First-principles data

US2Br2 in C2/m, no. 12 was studied in r²SCAN+rVV10, where its formation energy equals -1.38 eV/atom.
Within r²SCAN, of the electrons alone, at long wavelengths, PaO2Br in Cmcm, no. 63 is found to have a birefringence of 0.237 and a refractive index of 2.081.
Ba5B4O10F2 in C2/c, no. 15 was studied in r2SCAN, where its volume equals 15.1 Å³/atom. As measured, it has a volume of 15.02 Å³/atom (diffraction).
Within r2SCAN, Sn2Au9Sr3 in Immm, no. 71 is found to have an interband ε2 (3 eV) of 7.0 and an interband ε2 (5 eV) of 5.3.